Simulation summary

formula	symmetry	case	measured	functional	theoretical smallest direct gap [eV]
WO<sub>3</sub>	Pbcn	+0.5% uniaxial strain along [100]	unstrained WO3 (P21/c): smallest direct gap 3.5 eV (direct optical gap, photoelectrochemical)	BEEF-vdW	1.673
K<sub>4</sub>Cd<sub>4</sub>As<sub>2</sub>BiSb	I4mm	-	-	HSEsol	0.478
ordered SnS<sub>0.75</sub>Se<sub>0.25</sub>	Amm2	at 1.5 GPa	SnS0.75Se0.25 (alloy, orthorhombic, Pnma): smallest direct gap 1.2 eV (film, UV-Vis transmission)	DFT-HSE06	0.928